Q: What does r²SCAN give for tetragonal Y3Pd2 [P4/mbm, No. 127]?
A: The dNN(Pd–Pd) is 2.92 angstrom and the nearest-neighbour Y–Pd distance is 3.00 angstrom.

Task: estimate the r²SCAN with HSE06 band edges result for Si on As's site in CaAs2O6 [P-31m] (remark: further charges may be stable).
Answer: free-to-bound emission linewidth at 300 K (electron capture in charge state 0) 0.75 eV

Q: What does r²SCAN give for monoclinic CaPt8P2 [C2/m, No. 12]?
A: The interband part of Im ε(ω) at a photon energy of 0.5 eV is 83, the interband part of Im ε(ω) at a photon energy of 0.75 eV is 52, the interband part of Im ε(ω) at a photon energy of 1 eV is 41, the interband part of Im ε(ω) at a photon energy of 1.25 eV is 33, the interband part of Im ε(ω) at a photon energy of 1.5 eV is 28 and the interband part of Im ε(ω) at a photon energy of 2 eV is 19.

Q: What does r²SCAN+rVV10 give for orthorhombic RuBi2 [Pnnm, No. 58]?
A: The calculated electronic band gap is 0.0 eV.

Task: estimate the PET-OMAD-S (machine-learned potential) result for AlSc2In [Cmcm] (remark: doubtful: it relaxed to a cell whose proportions differ from the given one's by over 8%).
Answer: lowest zone-center optical phonon frequency (negative if imaginary) 50.80 cm⁻¹

Task: estimate the a hybrid's calculation of manganese's light (HSE06 ΔSCF on r²SCAN+U's structure, scaled to measurement) result for ilmenite-type ZnGeO3 [R-3].
Answer: luminescence energy of divalent manganese 1.921 eV

Q: What does r²SCAN give for monoclinic ScPtZn11 [C2/m, No. 12]?
A: The N(EF) with SOC is 0.34 per eV per atom and the atomisation energy per atom including spin-orbit effects is 2.21 eV/atom.

Q: What does WC give for rhombohedral CdHfN2 [R-3m, No. 166] (+1.6% biaxial strain in the (0001) plane)?
A: The calculated direct band gap is 2.014 eV.

Q: What does r²SCAN+U and HSE06 give for hexagonal Ca2V3O8 [P63, No. 173] (remark: signs depend on the cell's orientation)?
A: The piezoelectric strain constant d14 is -76.0 pC/N, the piezoelectric strain constant d15 is 23.6 pC/N, the piezoelectric strain constant d31 is 1.0 pC/N and the piezoelectric strain constant d33 is 0.6 pC/N.

Task: estimate the r²SCAN shifted to the HSE06 gap result for TlC3H2Se [P-1].
Answer: calculated absorption onset relative to the band gap 0.17 eV, energy at which direct absorption first reaches 10 per micrometre 2.67 eV, direct optical absorption coefficient α at λ = 589 nm 0.00 per μm and maximum theoretical PV efficiency for a 0.5-micrometer-thick absorber (direct absorption only) 15.8 %

Q: What does r²SCAN+rVV10 give for rhombohedral KCmS2 [R-3m, No. 166]?
A: The Vzz at the K nucleus is -1.56 ×10²¹ V/m², the EFG asymmetry parameter η at the K site is 0.00, the K NQCC (absolute value) is 2.27 MHz, the highest K NQR frequency is 1.14 MHz, the Vzz at the S nucleus is 0.026 ×10²¹ V/m² and the EFG asymmetry parameter η at the S site is 0.83.

Q: What does r²SCAN, against HSE06's band edges give for Ni on the Cu site (Ni(Cu)) in tetragonal CuMgZnAlS4 [I-4, No. 82]?
A: The donor level below the CBM is 2.29 eV, the acceptor level above the VBM is 2.76 eV, the depth of the defect's deepest level from the nearer band edge is 1.03 eV, the acceptor-related emission peak energy is 2.02 eV and the classical carrier capture barrier ΔEb is 3.81 eV.